Crystal; Symmetry; Functional; Result; expt.
monoclinic K3GaTe3; P21/c; r2SCAN+rVV10 shifted to the HSE06 gap; "static index of refraction (electronic only) 2.22; high-frequency dielectric constant 4.93; real part of the complex refractive index at 589 nm 2.41; long-wavelength refractive-index anisotropy 0.059; 589 nm birefringence 0.078; photon energy hν at the 1 per micron onset of direct absorption 2.61 eV"; -
rhombohedral RbLi2BiCl6; R-3; r2SCAN+rVV10 shifted to the HSE06 gap; "static index of refraction (electronic only) 1.76; high-frequency dielectric constant 3.11; real part of the complex refractive index at 589 nm 1.81; long-wavelength refractive-index anisotropy 0.041; 589 nm birefringence 0.046; Abbe's number 24"; -
trigonal CaEu2I6; P-31m; r2SCAN+rVV10 shifted to the HSE06 gap; "static index of refraction (electronic only) 1.87; high-frequency dielectric constant 3.49; real part of the complex refractive index at 589 nm 1.92; long-wavelength refractive-index anisotropy 0.022; 589 nm birefringence 0.030; Abbe's number 22"; -
monoclinic KTlZnBr4; P21/m; r2SCAN+rVV10 shifted to the HSE06 gap; "static index of refraction (electronic only) 1.90; high-frequency dielectric constant 3.61; real part of the complex refractive index at 589 nm 1.95; long-wavelength refractive-index anisotropy 0.055; 589 nm birefringence 0.063; Abbe's number 24"; -
Bi3PoCl7; P3m1; r2SCAN shifted to the HSE06 gap + SOC; "static index of refraction (electronic only) 2.45; high-frequency dielectric constant 6.02; real part of the complex refractive index at 589 nm 3.31; long-wavelength refractive-index anisotropy 0.184; 589 nm birefringence 1.008; photon energy hν at the 1 per micron onset of direct absorption 1.97 eV"; -
triclinic Sr2CoPdO6; P-1; r2SCAN+U shifted to the HSE06 gap; "static index of refraction (electronic only) 3.34; high-frequency dielectric constant 11.2; real part of the complex refractive index at 589 nm 2.83; long-wavelength refractive-index anisotropy 0.780; 589 nm birefringence 0.868; photon energy hν at the 1 per micron onset of direct absorption 0.86 eV"; -
monoclinic Tc2Br3F3; P2/c; r2SCAN+rVV10 shifted to the HSE06 gap; "static index of refraction (electronic only) 2.25; high-frequency dielectric constant 5.05; real part of the complex refractive index at 589 nm 2.46; long-wavelength refractive-index anisotropy 0.267; 589 nm birefringence 0.365; photon energy hν at the 1 per micron onset of direct absorption 2.54 eV"; -
21R-SiC; R3m; r2SCAN shifted to the HSE06 gap; "static index of refraction (electronic only) 2.50; high-frequency dielectric constant 6.24; real part of the complex refractive index at 589 nm 2.57; long-wavelength refractive-index anisotropy 0.030; 589 nm birefringence 0.037; Abbe's number 31"; "SiC (21-layer polytype, R3m): size of the birefringence 0.0382 (doped, at 584 nm, interference fringes in a prism); SiC (phase not stated): refractive index 2.65 (visible); SiC (α): electronic permittivity 6.7 (from n squared)"
tetragonal Mg30ZnVO32; P4/mmm; r2SCAN+U shifted to the HSE06 gap; "static index of refraction (electronic only) 1.72; high-frequency dielectric constant 2.95; real part of the complex refractive index at 589 nm 1.74; long-wavelength refractive-index anisotropy 0.002; 589 nm birefringence 0.003; Abbe's number 61"; -
monoclinic CsKTcO4; P21/m; r2SCAN shifted to the HSE06 gap; "static index of refraction (electronic only) 1.75; high-frequency dielectric constant 3.08; real part of the complex refractive index at 589 nm 1.66; long-wavelength refractive-index anisotropy 0.039; 589 nm birefringence 0.121; photon energy hν at the 1 per micron onset of direct absorption 1.69 eV"; -
rhombohedral Na2LiNpBr6; R3; r2SCAN+rVV10 shifted to the HSE06 gap; "static index of refraction (electronic only) 1.74; high-frequency dielectric constant 3.04; real part of the complex refractive index at 589 nm 1.77; long-wavelength refractive-index anisotropy 0.018; 589 nm birefringence 0.023; Abbe's number 37"; -
trigonal ordered Cs1.5Rb0.5TeO3; P-3m1; r2SCAN+rVV10 shifted to the HSE06 gap; "static index of refraction (electronic only) 1.74; high-frequency dielectric constant 3.04; real part of the complex refractive index at 589 nm 1.78; long-wavelength refractive-index anisotropy 0.069; 589 nm birefringence 0.079; Abbe's number 30"; -